First-principles data

As measured, LaAlO3 (R-3c) has a band gap of 5.6 eV (single crystal, optical measurement). We ran WC on cubic perovskite LaAlO₃ and found that its calculated smallest valence-to-conduction band gap at the same k-point is 3.558 eV.

We ran HSE06+D3 on ZnAsS₃ (#12) and found that its calculated smallest valence-to-conduction band gap at the same k-point is 2.910 eV.

We ran DD-RSH-CAM on ordered Ge₀.₅Si₀.₅C (#187) (under 4.5 GPa) and found that its calculated smallest valence-to-conduction band gap at the same k-point is 2.195 eV.

When Ce₂ZrO₆ (#164) is calculated with DFT-HSE06, the calculated smallest valence-to-conduction band gap at the same k-point is 3.504 eV.

When CB₄Cl₆O (#160) (under 3 GPa) is calculated with HSE06+D3(BJ), the calculated smallest valence-to-conduction band gap at the same k-point is 5.231 eV.

We ran DFT (LDA) on MgAg₂SiSe₄ (#121) ([001] axis strained uniaxially by -1.5%) and found that its calculated smallest valence-to-conduction band gap at the same k-point is 0.576 eV.

We ran revTPSS on AgSc3As2Te2 (P-4m2) and found that its calculated smallest valence-to-conduction band gap at the same k-point is 1.108 eV.

We ran evGW0@r²SCAN on ordered In₀.₂Al₀.₈P₀.₂Sb₀.₈ (#82) and found that its calculated smallest valence-to-conduction band gap at the same k-point is 2.106 eV.

When Tl2GeSe3 (P-1) is measured, the band gap is 1.7 eV (triclinic). We ran TPSSh on Tl₂GeSe₃ (#2) and found that its calculated smallest valence-to-conduction band gap at the same k-point is 1.931 eV.

We ran TPSSh on ordered Ba₀.₂₅Sr₀.₇₅Se₀.₂₅Te₀.₇₅ (#38) ((010)-plane biaxial strain: +2%, cell clamped out of plane) and found that its calculated smallest valence-to-conduction band gap at the same k-point is 2.420 eV.

When TiPdGe (F-43m) (-1.5% biaxial strain in the (110) plane) is calculated with DFT-HSE06, the calculated smallest valence-to-conduction band gap at the same k-point is 1.943 eV, the strain energy per atom is 6.444 meV per atom and the mean biaxial stress (tension positive) is -4.245 GPa.

When kesterite-type Cu₂ZnSnS₄ is calculated with HSE12s, the calculated smallest valence-to-conduction band gap at the same k-point is 1.740 eV.

When GaS (P63/mmc) is measured, the smallest direct gap is 2.79 eV (powder, diffuse reflectance). We ran HSE06+D3 on beta-GaS and found that its calculated smallest valence-to-conduction band gap at the same k-point is 2.812 eV.

When ordered ZnS₀.₅Se₀.₅ (#156) ((0001) plane strained biaxially by +0.5%) is calculated with DD-RSH-CAM, the calculated smallest valence-to-conduction band gap at the same k-point is 3.129 eV.

When ordered Ga₀.₅Al₀.₅N (#166) ([112̄0] axis strained uniaxially by +1.6%) is calculated with DFT-HSE06, the calculated smallest valence-to-conduction band gap at the same k-point is 4.045 eV.

We ran DD-RSH-CAM on C₂H₄N₂O₂ (#14) and found that its calculated smallest valence-to-conduction band gap at the same k-point is 7.177 eV.

We ran WC on FrCs₃Br₄ (#65) ((010) plane strained biaxially by -2.25%) and found that its calculated smallest valence-to-conduction band gap at the same k-point is 4.238 eV.

Measurements on unstrained HfO2 (phase not stated) find a smallest direct gap of 5.9 eV. We ran DFT-HSE06 on t-HfO₂ ([110] axis strained uniaxially by +2%) and found that its calculated smallest valence-to-conduction band gap at the same k-point is 6.234 eV.

Experimentally, Sb2Se3 (orthorhombic, Pnma) has a smallest direct gap of 1.17 eV (298 K). We ran HSE06+D3(BJ) on Sb₂Se₃ (#164) and found that its calculated smallest valence-to-conduction band gap at the same k-point is 0.241 eV.

We ran DFT (LDA) on AgTl₂GaF₆ (#164) and found that its calculated smallest valence-to-conduction band gap at the same k-point is 3.066 eV.

We ran r²SCAN+D3(BJ)-ATM on C₃₄H₂₈N₄ (#12) and found that its calculated smallest valence-to-conduction band gap at the same k-point is 1.029 eV.

When CuScSeTe (#160) is calculated with DFT-HSE06, the calculated smallest valence-to-conduction band gap at the same k-point is 1.673 eV.

We ran DFT-r2SCAN on NaSbO₂ (#15) and found that its calculated smallest valence-to-conduction band gap at the same k-point is 1.655 eV.

When PbAl₂TiO₆ (#15) is calculated with r²SCAN+rVV10, the calculated smallest valence-to-conduction band gap at the same k-point is 3.829 eV.